When CoNi3Pt (space group P21/m) is calculated with r²SCAN, the energy above the convex hull is 68 meV per atom, the crystal binding energy relative to isolated atoms is 4.89 eV/atom, the total DOS at the Fermi energy is 1.20 per eV per atom, the bare electronic specific heat coefficient γ is 14.20 mJ/(mol K²), the volumetric mass density is 12.21 g/cm^3 and the formation energy per atom including spin-orbit coupling is -0.014 eV/atom.
We ran r2SCAN+rVV10 on Tl3Bi2MnSe6 (space group C2/m) and found that its energy above the convex hull is 25 meV per atom, its crystal binding energy relative to isolated atoms is 3.19 eV/atom, its total DOS at the Fermi energy is 0.31 per eV per atom, its bare electronic specific heat coefficient γ is 8.9 mJ/(mol K²), its volumetric mass density is 7.92 g/cm^3 and its formation energy per atom including spin-orbit coupling is -0.460 eV/atom.
We ran r2SCAN+rVV10 on La5GeS5 (space group C2/m) and found that its energy above the convex hull is 80 meV per atom, its crystal binding energy relative to isolated atoms is 5.87 eV/atom, its total DOS at the Fermi energy is 0.25 per eV per atom, its bare electronic specific heat coefficient γ is 6.4 mJ/(mol K²) and its volumetric mass density is 4.87 g/cm^3.
We ran r²SCAN on Ca2RhAgC (space group P4/mmm) and found that its energy above the convex hull is 87 meV per atom, its crystal binding energy relative to isolated atoms is 4.28 eV/atom, its total DOS at the Fermi energy is 0.33 per eV per atom, its bare electronic specific heat coefficient γ is 3.95 mJ/(mol K²) and its volumetric mass density is 4.99 g/cm^3.
We ran r²SCAN on RbAg2ZnF8 (space group P-1) and found that its energy above the convex hull is 75 meV per atom, its crystal binding energy relative to isolated atoms is 3.11 eV/atom, its total DOS at the Fermi energy is 0.32 per eV per atom, its bare electronic specific heat coefficient γ is 9.0 mJ/(mol K²) and its volumetric mass density is 4.53 g/cm^3.
When Rh4Ge3Sb (space group Pm) is calculated with r²SCAN, the energy above the convex hull is 22 meV per atom, the crystal binding energy relative to isolated atoms is 5.04 eV/atom, the total DOS at the Fermi energy is 0.30 per eV per atom, the bare electronic specific heat coefficient γ is 5.76 mJ/(mol K²), the volumetric mass density is 9.70 g/cm^3 and the formation energy per atom including spin-orbit coupling is -0.545 eV/atom.
When Ba2TmReO6 (space group Fm-3m) is calculated with r²SCAN, the energy above the convex hull is 0.0 meV per atom, the total DOS at the Fermi energy is 0.40 per eV per atom, the bare electronic specific heat coefficient γ is 9.4 mJ/(mol K²), the volumetric mass density is 8.37 g/cm^3, the μ_net without 4f moments is 2 μB per formula unit and the formation energy per atom including spin-orbit coupling is -2.961 eV/atom.
When D0c Pt3Al is calculated with r²SCAN, the energy above the convex hull is 0.0 meV per atom, the crystal binding energy relative to isolated atoms is 5.89 eV/atom, the total DOS at the Fermi energy is 0.48 per eV per atom, the bare electronic specific heat coefficient γ is 4.52 mJ/(mol K²), the volumetric mass density is 17.23 g/cm^3 and the formation energy per atom including spin-orbit coupling is -0.700 eV/atom. Experiment gives Pt3Al (P4/mbm) a formation enthalpy of -280 kJ/mol, or -0.7255 eV/atom (quoted from the de Boer 1988 and Pretorius 1991 compilations). Experiment gives Pt3Al (phase not stated) a density of 17.453 g/cm³ (X-ray).
We ran r²SCAN on ordered W0.5Mo0.5Pt (space group Pmm2) and found that its energy above the convex hull is 6 meV per atom, its crystal binding energy relative to isolated atoms is 6.54 eV/atom, its total DOS at the Fermi energy is 0.65 per eV per atom, its bare electronic specific heat coefficient γ is 3.06 mJ/(mol K²), its volumetric mass density is 18.31 g/cm^3 and its formation energy per atom including spin-orbit coupling is -0.287 eV/atom.
We ran r²SCAN on Co8Ni3 (space group C2/m) and found that its energy above the convex hull is 22 meV per atom, its crystal binding energy relative to isolated atoms is 4.71 eV/atom, its total DOS at the Fermi energy is 0.75 per eV per atom, its bare electronic specific heat coefficient γ is 19.5 mJ/(mol K²) and its volumetric mass density is 9.16 g/cm^3.
We ran r²SCAN on Mo4FeB3 (space group I4/mcm) and found that its energy above the convex hull is 24 meV per atom, its crystal binding energy relative to isolated atoms is 6.11 eV/atom, its total DOS at the Fermi energy is 0.47 per eV per atom, its bare electronic specific heat coefficient γ is 8.80 mJ/(mol K²) and its volumetric mass density is 8.80 g/cm^3.
When Li3CaZn8 (space group P3m1) is calculated with r²SCAN, the energy above the convex hull is 32 meV per atom, the crystal binding energy relative to isolated atoms is 1.76 eV/atom, the total DOS at the Fermi energy is 0.33 per eV per atom, the bare electronic specific heat coefficient γ is 9.2 mJ/(mol K²) and the volumetric mass density is 4.91 g/cm^3.
When YZn2 (space group Imma) is calculated with r²SCAN, the energy above the convex hull is 0.0 meV per atom, the crystal binding energy relative to isolated atoms is 2.81 eV/atom, the total DOS at the Fermi energy is 0.52 per eV per atom, the bare electronic specific heat coefficient γ is 3.69 mJ/(mol K²) and the volumetric mass density is 6.17 g/cm^3.
When Mg3Pt4Ga (space group I4/mmm) is calculated with r²SCAN, the energy above the convex hull is 0.0 meV per atom, the crystal binding energy relative to isolated atoms is 4.71 eV/atom, the total DOS at the Fermi energy is 0.19 per eV per atom, the bare electronic specific heat coefficient γ is 3.52 mJ/(mol K²), the volumetric mass density is 12.61 g/cm^3 and the formation energy per atom including spin-orbit coupling is -0.838 eV/atom.
When Ti2AlN (space group R3m) is calculated with r²SCAN, the energy above the convex hull is 25 meV per atom, the crystal binding energy relative to isolated atoms is 5.70 eV/atom, the total DOS at the Fermi energy is 0.43 per eV per atom, the bare electronic specific heat coefficient γ is 4.04 mJ/(mol K²) and the volumetric mass density is 4.34 g/cm^3. When Ti2AlN (H phase, P63/mmc) is measured, the density is 4.3 g/cm³ (from X-ray lattice parameters). When Ti2AlN (MAX phase, P63/mmc) is measured, the Sommerfeld coefficient is 5.92 mJ/(mol K²) (low-temperature heat capacity).
We ran r²SCAN on Sr2CuAg (space group P21/m) and found that its energy above the convex hull is 35 meV per atom, its crystal binding energy relative to isolated atoms is 2.74 eV/atom, its total DOS at the Fermi energy is 0.58 per eV per atom, its bare electronic specific heat coefficient γ is 5.52 mJ/(mol K²) and its volumetric mass density is 4.81 g/cm^3.
We ran r²SCAN on Gd2Co2Hg (space group Cmmm) and found that its energy above the convex hull is 14 meV per atom, its crystal binding energy relative to isolated atoms is 3.85 eV/atom, its total DOS at the Fermi energy is 0.69 per eV per atom, its bare electronic specific heat coefficient γ is 8.10 mJ/(mol K²), its volumetric mass density is 10.03 g/cm^3 and its formation energy per atom including spin-orbit coupling is -0.289 eV/atom.
When VPt9Ga2 (space group P4/mmm) is calculated with r²SCAN, the energy above the convex hull is 0.0 meV per atom, the crystal binding energy relative to isolated atoms is 5.63 eV/atom, the total DOS at the Fermi energy is 0.66 per eV per atom, the bare electronic specific heat coefficient γ is 18.7 mJ/(mol K²), the volumetric mass density is 18.11 g/cm^3 and the formation energy per atom including spin-orbit coupling is -0.480 eV/atom.
When Ba2PdScO6 (space group Fm-3m) is calculated with r²SCAN, the energy above the convex hull is 8 meV per atom, the crystal binding energy relative to isolated atoms is 5.32 eV/atom, the total DOS at the Fermi energy is 0.52 per eV per atom, the bare electronic specific heat coefficient γ is 12.3 mJ/(mol K²) and the volumetric mass density is 6.42 g/cm^3.
We ran r²SCAN on Ag13Sb2 (space group P-1) and found that its energy above the convex hull is 34 meV per atom, its crystal binding energy relative to isolated atoms is 2.79 eV/atom, its total DOS at the Fermi energy is 0.27 per eV per atom, its bare electronic specific heat coefficient γ is 9.8 mJ/(mol K²), its volumetric mass density is 9.90 g/cm^3 and its formation energy per atom including spin-orbit coupling is 0.036 eV/atom.
We ran r²SCAN on WCo3 (space group P-6m2) and found that its energy above the convex hull is 305 meV per atom, its crystal binding energy relative to isolated atoms is 5.23 eV/atom, its total DOS at the Fermi energy is 0.93 per eV per atom, its bare electronic specific heat coefficient γ is 8.72 mJ/(mol K²), its volumetric mass density is 12.21 g/cm^3 and its formation energy per atom including spin-orbit coupling is 0.307 eV/atom.
We ran r²SCAN on Mg5Ag4 (space group I4/mmm) and found that its energy above the convex hull is 46 meV per atom, its crystal binding energy relative to isolated atoms is 2.37 eV/atom, its total DOS at the Fermi energy is 0.27 per eV per atom, its bare electronic specific heat coefficient γ is 5.67 mJ/(mol K²) and its volumetric mass density is 5.48 g/cm^3.
We ran r²SCAN on CaCoC2 (space group Amm2) and found that its energy above the convex hull is 57 meV per atom, its crystal binding energy relative to isolated atoms is 5.63 eV/atom, its total DOS at the Fermi energy is 0.12 per eV per atom, its bare electronic specific heat coefficient γ is 1.16 mJ/(mol K²) and its volumetric mass density is 4.06 g/cm^3.
We ran r²SCAN on Li8GdO6 (space group R-3) and found that its energy above the convex hull is 72 meV per atom, its crystal binding energy relative to isolated atoms is 4.38 eV/atom, its total DOS at the Fermi energy is 0.50 per eV per atom, its bare electronic specific heat coefficient γ is 17.7 mJ/(mol K²) and its volumetric mass density is 3.57 g/cm^3.